Computed values

B2 ScAg | SCAN | bulk modulus: 99 GPa
La6Mg7Ag5 (P-62m) | DFT (r2SCAN) | bulk modulus: 45 GPa
defect chalcopyrite zinc thiogallate | PET-OMAD-S (machine-learned potential) | bulk modulus: 46 GPa
Rb₄Pb₂Hf₃O₇ (P1̄, #2) | r2SCAN+rVV10 | bulk modulus: 24 GPa
Nb₃W₃Al₂ (R32, #155) | PET-OMAD-S (machine-learned potential) | bulk modulus: 192 GPa
rock-salt scandium nitride, at 6 GPa | PET-OMAD-S (machine-learned potential) | bulk modulus: 221 GPa [lab value: ScN (Fm-3m): bulk modulus = 221 GPa (powder, synchrotron XRD in a diamond anvil cell to 53.9 GPa)]
LiCaRh₂In₂ (P2₁/m, #11) | DFT (r2SCAN) | bulk modulus: 58 GPa
FeBeB (Pnma, #62), spin-restricted | DFT (r2SCAN) | bulk modulus: 265 GPa
rock-salt NaCl (Fm-3m) | DFT (PBE) | bulk modulus: 24 GPa [lab value: bulk modulus = 24.7 GPa (cubic, from single-crystal elastic constants)]
Ni6AsP2 (P-6) | MACE-MPA-0 (machine-learned potential) | bulk modulus: 174 GPa
ZrTa₂C₃ (Immm, #71) | DFT (PBEsol) | bulk modulus: 308 GPa
ordered Ba₀.₀₆₂₅Ca₀.₉₃₇₅S (Im3̄m, #229) | DFT (r2SCAN) | bulk modulus: 60 GPa
TaRhCo₂ (P4/mmm, #123) | DFT (PBEsol) | bulk modulus: 279 GPa
Rb₃VO₈ (I4̄2m, #121) | DFT (PBEsol) | bulk modulus: 34 GPa
VMoN2 (Imm2) | PET-MAD-S 1.6 (machine-learned potential) | bulk modulus: 278 GPa
Cu₃Sn (Pm3̄m, #221) | DFT (r2SCAN) | bulk modulus: 126 GPa [lab value: Cu3Sn (Pmmn): bulk modulus = 113.8 GPa (ultrasonic pulse-echo)]
palladium sulfide (PdS) (P4₂/mmc, #131) | DFT (PBEsol) | bulk modulus: 115 GPa
WVC₂ (P4̄m2, #115) | MACE-MPA-0 (machine-learned potential) | bulk modulus: 187 GPa
SnSi3 (P3m1), -1% biaxial strain in the (0001) plane | DFT (PBEsol) | bulk modulus: 79 GPa
SrOs₂B₂ (Fddd, #70) | DFT (r2SCAN) | bulk modulus: 174 GPa
Rb (Im-3m), at 6 GPa | DFT (PBEsol) | bulk modulus: 19 GPa [lab value: Rb (cubic, Im-3m) at ambient pressure: bulk modulus = 2.6 GPa (298 K)]
CuAu-type In₀.₅Ga₀.₅P | PET-MAD-S 1.6+D3(BJ) (machine-learned potential) | bulk modulus: 74 GPa
Li₃Ag₉Au₄Te₈ (C2, #5) | r2SCAN+rVV10 | bulk modulus: 43 GPa
Cs₄UO₅ (I4/m, #87) | r2SCAN+rVV10 | bulk modulus: 21 GPa
Al₂NP (P3m1, #156) | DFT (PBEsol) | bulk modulus: 117 GPa
TiW₂ (I4/mmm, #139) | PET-OMAD-S (machine-learned potential) | bulk modulus: 207 GPa
ThGa₂ (P6/mmm, #191) | DFT (r2SCAN) | bulk modulus: 101 GPa
zirconium monotelluride (ZrTe) (P6̄m2, #187) | DFT (PBEsol) | bulk modulus: 105 GPa
TmAu₂ (I4/mmm, #139) | DFT (PBE) | bulk modulus: 106 GPa
TiRuIrAl (F4̄3m, #216) | PET-OMAD-S (machine-learned potential) | bulk modulus: 221 GPa
B₂PSb (R3m, #160), ε_[0001] = -1.5%, uniaxial | DFT (PBEsol) | bulk modulus: 135 GPa
beta-cesium chloride | DFT (PBEsol) | bulk modulus: 15 GPa [lab value: CsCl (Pm-3m): bulk modulus = 18.2 GPa (295 K, average of room-temperature measurements in Landolt-Börnstein)]